DFT results

| Formula | Symmetry | System | measured | Theory | Cell volume per atom [A^3/atom] |
|---|---|---|---|---|---|
| RbAg$_3$I$_6$ | Cmmm | pressure: 6 GPa | - | r2SCAN meta-GGA | 31.1 |
| SrCaAs2 | P-6m2 | - | - | BEEF-vdW | 29.7 |
| gadolinium hexaboride | Pm-3m | - | volume = 9.93 Å³/atom (diffraction) | RPBE | 10.2 |
| CaY$_2$Si$_2$S$_8$ | Cc | - | - | r2SCAN meta-GGA | 22.4 |
| zinc chloride | Pna2$_1$ | - | ZnCl2 (P21/c): volume = 25.33 Å³/atom (diffraction) | r2SCAN+rVV10 | 24.1 |
| InAl$_5$P$_2$As$_4$ | P3m1 | pressure: 1 GPa | - | PET-OMAD-S (machine-learned potential) | 22.5 |
| Zn3(PO4)2 | C2 | - | Zn3(PO4)2 (C2/c): volume = 12.80 Å³/atom (diffraction) | HSE06 hybrid DFT | 13.4 |
| GeSe | R-3m | - | GeSe (Pnma): volume = 22.91 Å³/atom (diffraction) | r2SCAN+rVV10 | 23.8 |
| γ′-Fe4N | Pm-3m | - | Fe4N (P-43m): volume = 10.89 Å³/atom (diffraction) | rVV10 | 11.0 |
| PdAuCuSn$_2$ | P3m1 | - | - | BLYP | 21.8 |
| La$_3$Pt$_2$P$_4$ | C2/m | - | - | r2SCAN meta-GGA | 21.0 |
| B$_2$NP | P3m1 | pressure: 8 GPa | - | GFN1-xTB (tight binding) | 8.7 |
| strontium lanthanum aluminate | I4mm | - | - | r2SCAN meta-GGA | 12.7 |
| Al$_7$P$_6$Sb | Cm | uniaxially strained by -0.75% along [010] | - | DFT (PBEsol) | 21.5 |
| Sc$_3$GeS$_2$ | Immm | - | - | r2SCAN meta-GGA | 18.8 |
| BiAsO4 | I41/a | - | volume = 12.58 Å³/atom (diffraction) | DFT-LDA | 12.3 |